compound	space group	system	observed	theory	volume [Å³ per atom]
Ta2MoSe4Te2	P3m1	-2.4% uniaxial strain along [11-20]	-	r2SCAN+rVV10	23.7
RbScO2	P63/mmc	at 4.5 GPa	RbScO2 (P63/mmc) at ambient pressure: volume = 14.63 Å³/atom (diffraction)	r2SCAN+D3(BJ)-ATM	14.0
Ni2Pt3Zn	P4/mmm	-	-	r²SCAN	13.5
Zr2AsS2	R-3m	-	-	r2SCAN+rVV10	21.8